Computed values

| Formula | Symmetry | Case | Functional | Cell volume per atom [Å^3/atom] | observed |
|---|---|---|---|---|---|
| Mn2Ga5 | P4/mbm | -3% biaxial strain in the (001) plane | PBEsol | 13.5 | unstrained Mn2Ga5 (P4/mbm): volume = 15.19 Å³/atom (293 K, diffraction) |